Calculated properties

formula & symmetry & system & theory & remark & result & experiment \\
\hline
Hf$_4$C$_2$BiTe & P$\bar{6}$m2, #187 & - & DFT (r2SCAN) & - & energy above hull 33 meV/atom; cohesive energy 6.45 eV/atom; states at Fermi level 0.31 per eV per atom; unenhanced Sommerfeld coefficient 5.76 mJ/(mol K²); density 12.5 g/cm³; formation energy with spin-orbit coupling -0.789 eV/atom & - \\
Au$_3$Sb$_2$ & C2/c, #15 & - & DFT (r2SCAN) & - & energy above hull 46 meV/atom; cohesive energy 3.06 eV/atom; states at Fermi level 0.37 per eV per atom; unenhanced Sommerfeld coefficient 4.40 mJ/(mol K²); density 11.55 g/cm³; formation energy with spin-orbit coupling 0.005 eV/atom & - \\
Rb3Pu3SnSe8 & R-3m & - & r²SCAN+rVV10 & - & energy above hull 33 meV/atom; cohesive energy 4.10 eV/atom; states at Fermi level 0.55 per eV per atom; unenhanced Sommerfeld coefficient 19.4 mJ/(mol K²); density 5.86 g/cm³; formation energy with spin-orbit coupling -1.513 eV/atom & - \\
Au$_3$Mg$_2$Sr & Cmcm, #63 & - & DFT (r2SCAN) & - & energy above hull 60 meV/atom; cohesive energy 3.21 eV/atom; states at Fermi level 0.40 per eV per atom; unenhanced Sommerfeld coefficient 5.64 mJ/(mol K²); density 8.83 g/cm³; formation energy with spin-orbit coupling -0.631 eV/atom & - \\
Pt$_4$Ca$_2$Ge$_3$As & P$\bar{4}$m2, #115 & - & DFT (r2SCAN) & - & energy above hull 51 meV/atom; cohesive energy 4.96 eV/atom; states at Fermi level 0.41 per eV per atom; unenhanced Sommerfeld coefficient 9.8 mJ/(mol K²); density 10.07 g/cm³; formation energy with spin-orbit coupling -0.797 eV/atom & - \\
Ru$_5$Nb$_2$ZrB$_2$ & Cmmm, #65 & - & DFT (r2SCAN) & - & energy above hull 0.0 meV/atom; cohesive energy 6.85 eV/atom; states at Fermi level 0.24 per eV per atom; unenhanced Sommerfeld coefficient 5.6 mJ/(mol K²); density 9.86 g/cm³ & - \\
CsCl-type RuSc & - & - & DFT (r2SCAN) & - & vibrational entropy (50 K) 4.4 J/(mol K); vibrational entropy (100 K) 18.8 J/(mol K); vibrational entropy (200 K) 45.0 J/(mol K); vibrational entropy (298 K) 63.0 J/(mol K); vibrational entropy (600 K) 96.8 J/(mol K); vibrational entropy (1000 K) 122.0 J/(mol K) & - \\
Ta2NbPt & P4/mmm & - & PBEsol+DMFT & - & electronic heat capacity coefficient γ 9.060 mJ/(mol K²) & - \\
rock-salt VC & Fm$\bar{3}$m, #225 & - & DFT (r2SCAN) & - & mean linear thermal expansion coefficient at 300 K 6.695 10⁻⁶/K; mean Grüneisen parameter at 300 K 1.961; heat capacity at constant pressure at 300 K 35.84 J/(mol K); entropy at 298.15 K 28.82 J/(mol K) & linear thermal expansion coefficient 7.2 10⁻⁶/K (fcc), heat capacity 33.4 J/(mol K) (cubic), standard entropy 6.77 cal/(mol K) (298 K) \\
ScHf3Ni4 & Pm & - & DFT (r2SCAN) & - & energy above hull 12 meV/atom; cohesive energy 5.70 eV/atom; states at Fermi level 0.66 per eV per atom; unenhanced Sommerfeld coefficient 12.48 mJ/(mol K²); density 10.52 g/cm³; formation energy with spin-orbit coupling -0.486 eV/atom & - \\
Na$_2$KBO$_3$ & Pmmn, #59 & - & DFT (r2SCAN) & - & vibrational entropy (50 K) 11.2 J/(mol K); vibrational entropy (100 K) 43.4 J/(mol K); vibrational entropy (200 K) 105.7 J/(mol K); vibrational entropy (298 K) 154.0 J/(mol K); vibrational entropy (600 K) 255.5 J/(mol K); vibrational entropy (1000 K) 338.1 J/(mol K) & - \\
Ga$_6$CoLa & P4/mmm, #123 & - & PBEsol+DMFT & - & electronic heat capacity coefficient γ 7.824 mJ/(mol K²) & - \\
ordered HfGe$_{0.5}$Si$_{0.5}$ & Amm2, #38 & - & DFT (r2SCAN) & - & energy above hull 27 meV/atom; cohesive energy 6.07 eV/atom; states at Fermi level 0.22 per eV per atom; unenhanced Sommerfeld coefficient 1.02 mJ/(mol K²); density 10.9 g/cm³; formation energy with spin-orbit coupling -0.754 eV/atom & - \\
NbAs & Pnma & - & DFT (r2SCAN) & - & energy above hull 69 meV/atom; cohesive energy 5.37 eV/atom; states at Fermi level 0.36 per eV per atom; unenhanced Sommerfeld coefficient 1.70 mJ/(mol K²); density 7.71 g/cm³ & NbAs (I41md): Sommerfeld coefficient 0.09 mJ/(mol K²) (below 7 K, by thermal relaxation calorimetry, on three single crystals together); NbAs (tetragonal, I41md): density 7.93 g/cm³ \\
Ti8Fe6IrPt & I4/mmm, no. 139 & - & PBEsol+DMFT & - & electronic heat capacity coefficient γ 39.26 mJ/(mol K²) & - \\
VZrO$_4$ & C2/m, #12 & - & r²SCAN+U & - & vibrational entropy (50 K) 5.4 J/(mol K); vibrational entropy (100 K) 23.4 J/(mol K); vibrational entropy (200 K) 68.4 J/(mol K); vibrational entropy (298 K) 108.0 J/(mol K); vibrational entropy (600 K) 196.2 J/(mol K); vibrational entropy (1000 K) 268.8 J/(mol K) & - \\
melt-quenched amorphous Co-Nb-Hf-Si (20 at.% Nb, 10 at.% Hf and 5 at.% Si, balance Co) & - & - & DFT (r2SCAN) & a learned potential made the glass & vibrational entropy at 300 K 3.84 k_B per atom; zero-point energy 33.7 meV/atom & - \\
Al$_5$Cu$_5$Eu$_2$ & Pmmm, #47 & - & DFT (r2SCAN) & - & energy above hull 0.0 meV/atom; cohesive energy 3.85 eV/atom; states at Fermi level 0.58 per eV per atom; unenhanced Sommerfeld coefficient 16.4 mJ/(mol K²); density 6.23 g/cm³ & - \\
Sr3SnO4 & R3m & - & PET-MAD, harmonic, on a structure that the potential relaxed and DFT didn't & - & ratio of the lowest phonon gap's upper edge to its lower (1 if there is no gap) by a learned potential 1.11; zero-point energy by a learned potential 41.6 meV per atom; vibrational entropy at 298 K by a learned potential 228.8 J/(mol K) & - \\
NiScP & Pnma, #62 & (010) surface plane, 3.7 Å thin film & PBEsol+DMFT & - & electronic heat capacity coefficient γ 5.865 mJ/(mol K²) & - \\
Zr3Zn5 & Amm2 & - & DFT (r2SCAN) & - & energy above hull 116 meV/atom; cohesive energy 3.30 eV/atom; states at Fermi level 0.49 per eV per atom; unenhanced Sommerfeld coefficient 9.20 mJ/(mol K²); density 7.13 g/cm³ & - \\
PtRuP & F$\bar{4}$3m, #216 & - & PBEsol+DMFT & - & electronic heat capacity coefficient γ 2.568 mJ/(mol K²) & - \\
Ni$_6$O$_7$ & P$\bar{1}$, #2 & - & r²SCAN+U & - & isochoric heat capacity (50 K) 20 J/(mol K); isochoric heat capacity (100 K) 86 J/(mol K); isochoric heat capacity (200 K) 198 J/(mol K); isochoric heat capacity (298 K) 254 J/(mol K); isochoric heat capacity (600 K) 304 J/(mol K); isochoric heat capacity (1000 K) 316 J/(mol K) & - \\
RuRh5 & P2/m & - & PBEsol+DMFT & - & electronic heat capacity coefficient γ 18.702 mJ/(mol K²) & - \\